Hf2WAl3 in R-3m, no. 166 was studied in DFT-r2SCAN, where its elastic stiffness C11 equals 283 GPa, its elastic stiffness C12 equals 81.6 GPa, its elastic stiffness C13 equals 91.4 GPa, its elastic stiffness C33 equals 296 GPa, its elastic stiffness C44 equals 119 GPa and its elastic stiffness C14 equals 13.4 GPa.
GaSb3As4 in P-3m1 (on the lattice of GaAl3As4) was studied in SevenNet-l3i5 (machine-learned potential), where its lowest optical phonon frequency at Γ (imaginary shown as negative) equals 67.82 1/cm.
A neutral Ru vacancy (11-fold site) in MgRu6As4 in P-6m2, no. 187 (33-atom simulation cell) was studied in DFT-r2SCAN, where its average outward breathing displacement of the defect's nearest neighbours equals -0.048 Å and its displacement d_max of the most displaced host atom equals 0.181 Å.
Within DFT-r2SCAN, Ca5Co3Si4O16 in P-1 is found to have an elastic shear modulus of 51 GPa and a tensile modulus of 132 GPa.
Pb2YNbO6 in C2/m was studied in DFT-r2SCAN, where its average of the 6 shortest interatomic distances from the Y site equals 2.256 Å.
Within r2SCAN+U, SrVO3 in I4/mcm, no. 140 is found to have a magnitude of the V quadrupole coupling constant of 3.84 MHz and a frequency of the uppermost V NQR line of 0.770 MHz.
GaAlN2 in P4/mmm, no. 123 ([100] axis strained uniaxially by -1.5%) was studied in DFT-PBEsol, where its lowest optical phonon frequency at Γ (imaginary shown as negative) equals 228.5 1/cm, its mean clamped-ion dielectric constant equals 6.431, its direction-averaged lattice contribution to the thermal conductivity at 300 K equals 27.09 W/mK, its phonon thermal conductivity κph in the plane normal to c at 300 K equals 29.08 W/mK, its lattice contribution to the c-axis thermal conductivity at 300 K equals 23.09 W/mK and its isotropic average of the lattice thermal conductivity tensor at 300 K in the absence of isotopic disorder equals 27.26 W/mK. In the lab, Al0.5Ga0.5N (alloy, P63mc) shows an electronic permittivity of 4.4 (film, in the basal plane, infrared ellipsometry).
Ag2OF2 in C2/m, no. 12 was studied in DFT-HSE06, where its largest unsigned sphere-projected magnetic moment among oxygen sites equals 0.52 μ_B and its largest unsigned sphere-projected magnetic moment among silver sites equals 0.11 μ_B.
SnTiSe4 in P-42c (at 3 GPa) was studied in OFR2, where its calculated band gap Eg equals 0.00 eV.
Within DFT-r2SCAN, a neutral B vacancy in B2AsP in P-4m2, no. 115 (32-atom simulation cell) is found to have a calculated largest eigenvalue gap in the neighborhood of the Fermi level of 0.649 eV and a calculated energy gap between occupied and unoccupied states of 0.000 eV.
Within DFT-r2SCAN, LaNiCu2 in Cmcm, no. 63 is found to have an ωp of 3.71 eV, a root-mean-square Fermi velocity of 4.27 ×10⁵ m/s, an interconnect figure of merit ρλ of 16.3 ×10⁻¹⁶ Ω m², a minimum plasma energy ħω_p of 2.74 eV, a largest principal value of ωp of 4.39 eV and a ρλ product along the best axis of 12.1 ×10⁻¹⁶ Ω m².
Within DFT-r2SCAN, Ba4PbTi3O12 in Im-3m, no. 229 is found to have a principal component of the electric field gradient at the barium site of 5.50 ×10²¹ V/m², a Ba-site field-gradient asymmetry parameter of 0.00, a magnitude of the Ba quadrupole coupling constant of 31.4 MHz, a frequency of the uppermost Ba NQR line of 15.7 MHz, a principal component of the electric field gradient at the lead site of 0.00 ×10²¹ V/m² and a principal component of the electric field gradient at the titanium site of -2.79 ×10²¹ V/m².
AgSbBr6 in P42/m was studied in r2SCAN+rVV10, where its cell volume per atom equals 29.6 A^3/atom.
WSSe monolayer (Se side down) contacted by Ag (111) was studied in r2SCAN+rVV10 with HSE06 band edges (remark: this method failed a lab check: a barrier's change between two contacts, against spectra), where its n-type SBH equals 0.720 eV and its p-type SBH equals 1.21 eV.
Within optB88-vdW, In2GaP3 in I-4m2, no. 119 (at 4 GPa) is found to have a cell volume per atom of 23.6 A^3/atom.
AgGaTe2 in P2_1/c, no. 14 was studied in r2SCAN+rVV10, where its principal component of the electric field gradient at the silver site equals 4.80 ×10²¹ V/m², its Ag-site field-gradient asymmetry parameter equals 0.27, its principal component of the electric field gradient at the gallium site equals 1.99 ×10²¹ V/m², its Ga-site field-gradient asymmetry parameter equals 0.73, its magnitude of the Ga quadrupole coupling constant equals 8.22 MHz and its frequency of the uppermost Ga NQR line equals 4.46 MHz.
Within r2SCAN with HSE06's shift, amorphous Zn50Al28Mg22 oxide (remark: a learned potential made the glass) is found to have a refractive index (633 nm) of 1.827.
CaBi2O5 in Cmcm, no. 63 was studied in r2SCAN + spin-orbit coupling (remark: The undoped crystal's own electrons and holes change the coefficient by 10 μV/K or more up to 10²¹ per cm³ at 300 K, up to 10²¹ at 600 K and up to 10²¹ at 900 K, and the second set's often at heavier doping and lower temperature too. Those values, of which some even have their sign reversed, hang on the overlap, and on giving electrons and holes the same relaxation time. r2SCAN can close a real gap. HSE06 gives these bands no gap), where its σa/τ (undoped, 300 K) equals 430 ×10¹⁸ per Ω m s, its σa/τ (undoped, 600 K) equals 430 ×10¹⁸ per Ω m s, its σa/τ (undoped, 900 K) equals 430 ×10¹⁸ per Ω m s, its ratio of b-axis electrical conductivity to relaxation time at 300 K without doping equals 9.9 ×10¹⁸ per Ω m s, its ratio of b-axis electrical conductivity to relaxation time at 600 K without doping equals 10 ×10¹⁸ per Ω m s and its ratio of b-axis electrical conductivity to relaxation time at 900 K without doping equals 11 ×10¹⁸ per Ω m s.
ZrRh3 in Pm-3m, no. 221 (in the unit cell of TiRh3) was studied in PET-OMAD-S (machine-learned potential), where its lowest optical phonon frequency at Γ (imaginary shown as negative) equals 190.8 1/cm.
A Pr vacancy in BaPr2Sc2O7 in P4_2/mnm, no. 136 was studied in r2SCAN with HSE06 band edges (remark: further charges may be stable), where its number of unpaired spins in the +2 charge state (4f electrons not counted) equals 1, its number of unpaired spins in the +1 charge state (4f electrons not counted) equals 0.00, its number of unpaired spins in the 0 charge state (4f electrons not counted) equals 1, its number of unpaired spins in the -2 charge state (4f electrons not counted) equals 1 and its number of unpaired spins in the -3 charge state (4f electrons not counted) equals 0.00.
Within DFT-PBEsol, a neutral Mg vacancy in Ca2MgAu in P4/mmm, no. 123 (32-atom simulation cell) is found to have a DOS within ~0.4 eV of EF of 0.700 states/eV per atom.
amorphous Al52Si28Hf20 oxide was studied in r2SCAN+rVV10 (remark: a learned potential made the glass), where its dens. equals 4.219 g/cc, its tensile modulus equals 109.940 GPa, its average coordination number of the cations equals 4.671, its average bond length equals 1.837 Å and its energy of formation equals -3.220 eV/atom.
Within DFT-r2SCAN, Zr2CoGa3 in P6_3/mmc, no. 194 is found to have an ωp of 2.64 eV, a root-mean-square Fermi velocity of 3.32 ×10⁵ m/s, an interconnect figure of merit ρλ of 25.9 ×10⁻¹⁶ Ω m², a minimum plasma energy ħω_p of 2.58 eV, a largest principal value of ωp of 2.74 eV and a ρλ product along the best axis of 25.3 ×10⁻¹⁶ Ω m².
Within r2SCAN+U, Sr2CoO4 in P2_1/c, no. 14 is found to have a principal component of the electric field gradient at the cobalt site of 3.79 ×10²¹ V/m², a Co-site field-gradient asymmetry parameter of 0.35, a magnitude of the Co quadrupole coupling constant of 38.5 MHz and a frequency of the uppermost Co NQR line of 8.14 MHz.
CaCo2AsN in Cmcm, no. 63 was studied in DFT-r2SCAN, where its ωp equals 1.78 eV, its root-mean-square Fermi velocity equals 1.62 ×10⁵ m/s, its interconnect figure of merit ρλ equals 28.7 ×10⁻¹⁶ Ω m², its minimum plasma energy ħω_p equals 1.72 eV, its largest principal value of ωp equals 1.87 eV and its ρλ product along the best axis equals 25.0 ×10⁻¹⁶ Ω m².
Within DFT-r2SCAN, Na3YBi2S6 in C2/m is found to have an average Bader charge of Na of 0.87 e, an average Bader charge of Y of 2.04 e, an average Bader charge of Bi of 1.39 e and an average Bader charge of S of -1.24 e.
Ba3Pd2P3 in Cmcm was studied in r2SCAN+rVV10, where its cell volume per atom equals 25.1 A^3/atom.
VPd14Ga in P4/mmm, no. 123 was studied in DFT-r2SCAN, where its V–Pd nearest-neighbor distance equals 2.70 Å, its Pd–Ga nearest-neighbor distance equals 2.71 Å and its Pd–Pd nearest-neighbor distance equals 2.71 Å.
Within DFT-r2SCAN, La2Pd2Al in Immm, no. 71 is found to have an imaginary part of the interband dielectric function at 3 eV of 8.5 and an imaginary part of the interband dielectric function at 5 eV of 8.3.
Zr2V3Al in R-3m was studied in DFT-r2SCAN, where its principal component of the electric field gradient at the zirconium site equals -5.63 ×10²¹ V/m², its Zr-site field-gradient asymmetry parameter equals 0.42, its magnitude of the Zr quadrupole coupling constant equals 23.9 MHz, its frequency of the uppermost Zr NQR line equals 6.95 MHz, its principal component of the electric field gradient at the vanadium site equals 1.30 ×10²¹ V/m² and its V-site field-gradient asymmetry parameter equals 0.24.
HfCu2Zn3 in P6_3/mmc, no. 194 was studied in DFT-r2SCAN, where its real part of the dielectric function at 633 nm equals -9.9 and its Im(ε) at 633 nm equals 21.
Within DFT-r2SCAN, YFe4Sb2 in P4_2/mnm, no. 136 is found to have a Fe–Fe nearest-neighbor distance of 2.40 Å, a Fe–Sb nearest-neighbor distance of 2.65 Å and an Y–Sb nearest-neighbor distance of 3.12 Å.